r2SCAN+rVV10 gives ordered Bi2Te2.5S0.5 (Cm, No. 8) a G of 18.1 GPa, a Young's modulus of elasticity of 45.1 GPa, a Poisson coefficient of 0.24, a density ρ of 7.44 g/cm^3, an incompressibility K of 26.8 GPa and a universal anisotropy index (5G_V/GR + KV/KR − 6) of 1.7.

r2SCAN gives rock salt OZn (Fm-3m, No. 225) a G of 74.6 GPa and a Young's modulus of elasticity of 198 GPa. Experimentally, OZn (wurtzite, P63mc) has a shear modulus of 43 GPa (single crystal, average computed from measured stiffnesses) and a Young's modulus of 126 GPa (Voigt average from measured single-crystal stiffnesses).

r2SCAN+rVV10 gives CuITeZn (R3m, No. 160) a G of 20 GPa and a Young's modulus of elasticity of 53 GPa.

r2SCAN gives AlGe4K2Mn3 (P4/nmm, No. 129) a G of 37 GPa and a Young's modulus of elasticity of 89 GPa.

r2SCAN gives FeNiV6 (Pm-3, No. 200) a G of 108 GPa, a Young's modulus of elasticity of 274 GPa, a Poisson coefficient of 0.27, a density ρ of 7.01 g/cm^3, an incompressibility K of 199 GPa and a universal anisotropy index (5G_V/GR + KV/KR − 6) of 0.34.

r2SCAN gives BaMg9Ag2 (I41/amd) a G of 23 GPa and a Young's modulus of elasticity of 58 GPa.

r2SCAN+rVV10 predicts that AuBaLaSe3 (P21/m, No. 11) has a G of 22.5 GPa, a Young's modulus of elasticity of 58.0 GPa, a Poisson coefficient of 0.29, a density ρ of 6.65 g/cm^3, an incompressibility K of 44.8 GPa and a universal anisotropy index (5G_V/GR + KV/KR − 6) of 0.62.

r2SCAN gives Ga5IrSc6 (Cmmm, No. 65) a G of 41.6 GPa, a Young's modulus of elasticity of 109 GPa, a Poisson coefficient of 0.31, a density ρ of 6.15 g/cm^3, an incompressibility K of 94.7 GPa and a universal anisotropy index (5G_V/GR + KV/KR − 6) of 2.6.

r2SCAN gives CaGe3 (I4/mmm, No. 139) a G of 33.4 GPa, a Young's modulus of elasticity of 83.3 GPa, a Poisson coefficient of 0.25, a density ρ of 5.15 g/cm^3, an incompressibility K of 54.8 GPa and a universal anisotropy index (5G_V/GR + KV/KR − 6) of 0.19.

r2SCAN predicts that La4Pb3 (I-43d, No. 220) has a G of 26.9 GPa, a Young's modulus of elasticity of 67.6 GPa, a Poisson coefficient of 0.26, a density ρ of 7.98 g/cm^3, an incompressibility K of 46.5 GPa and a universal anisotropy index (5G_V/GR + KV/KR − 6) of 0.26.

r2SCAN gives double hexagonal close-packed Ce (P63/mmc) a G of 28.1 GPa, a Young's modulus of elasticity of 67.2 GPa, a Poisson coefficient of 0.20, a density ρ of 9.01 g/cm^3, an incompressibility K of 36.7 GPa and a universal anisotropy index (5G_V/GR + KV/KR − 6) of 0.50. Experimentally, Ce (Fm-3m) has a shear modulus of 12 GPa (polycrystal, 298 K), a Young's modulus of 30.3 GPa (polycrystal, 298 K), a density of 6.7 g/cm³ (293 K) and a bulk modulus of 19.8 GPa (ultrasonic velocities). Experimentally, Ce (fcc, Fm-3m) has a Poisson's ratio of 0.248.

r2SCAN gives AlSbTa6 (Pm-3, No. 200) a G of 51 GPa and a Young's modulus of elasticity of 141 GPa.